Simulation summary

- AlLiB4 (0001) (space group P6/mmm, #191): DFT-r2SCAN electron work function 1.7 eV
- ZnAuRhSc (space group I-4m2, #119): DFT-r2SCAN DOS(EF) 0.32 per eV per atom
- InZnNi2Pt2Sc2 (space group P-4m2, #115): r2SCAN+rVV10 (remark: doubtful: the cell and its end members may not have kept one structure) excess enthalpy over a mechanical mixture of I-4m2 ScPtNiZn and I-4m2 ScPtNiIn 22.65 meV/atom
- YbTe2 (space group P4/nmm, #129): r2SCAN+rVV10 calculated Eg (with SOC) 0.00 eV
- BiAsN (space group C2/m, #12): r2SCAN+rVV10 (remark: elastically unstable) C46 -0.1 GPa
- hexagonal ScAl3C3(0001) deposited on hexagonal zinc oxide (11-20), fit 3: r2SCAN+rVV10 work of separation per unit area 2.76 J/m^2, minimum atom–atom distance between film and substrate 2.05 angstrom, interface dipole Δ -2.30 eV
- ZnSeO4 (space group I41/a, #88), on the lattice of ZnMoO4: r2SCAN+rVV10 lowest optical-branch frequency at the BZ center (negative for an imaginary mode) -42.69 cm-1
- Ni2YB2C (space group I4/mmm, #139), +2.4% biaxial strain in the (100) plane, other dimensions held: DFT-r2SCAN ρ(300 K) 46 uOhm cm [measured: unstrained Ni2YB2C (I4/mmm): resistivity 36 μΩ cm (single crystal, 300 K)]
- FrCr5Te8 (space group C2/m): r2SCAN+rVV10 Vzz(Fr) 18.3 ×10²¹ V/m², EFG asymmetry parameter η at the Fr site 0.45
- V2Tl3KCl9 (space group C2/m, #12): r2SCAN+U+rVV10 energy above hull (E_hull) 60 meV/atom, crystal density 4.28 g/cm3, formation energy per atom including spin-orbit coupling -1.417 eV per atom
- IrZrGe (space group Pnma, #62): DFT-r2SCAN crystal density 11.75 g/cm3, energy above the convex hull of competing phases -96 meV/atom, cohesive energy 6.53 eV per atom, N(EF) 0.58 per eV per atom
- cubic CrN: DFT-r2SCAN G 194 GPa, Young's modulus E 468 GPa, Poisson's ratio ν 0.21, crystal density 6.17 g/cm3, K 268 GPa, AU 0.26 [measured: Young's modulus 400 GPa (298 K), density 6.1 g/cm³ (NaCl type, X-ray density, X-ray powder diffraction), bulk modulus 257 GPa (powder, 300 K, synchrotron X-ray diffraction in a large-volume press); CrN (Fm-3m): Poisson's ratio 0.22 (film)]
- FeLaGe3 (space group I4mm, #107): DFT-r2SCAN logarithmic volume derivative of the magnetic moment 2.48, K 85.6 GPa
- IrTiO4 (space group Cmmm, #65): BEEF-vdW electronic DOS in a window of about ±0.4 eV centered on the Fermi energy 0.384 states/eV per atom
- rock-salt MgS: revPBE+D3 bulk modulus B0 84 GPa [measured: bulk modulus 78.9 GPa]
- titanium hydride/4H-SiC(000-1): DFT-r2SCAN γ_int 0.86 J/m^2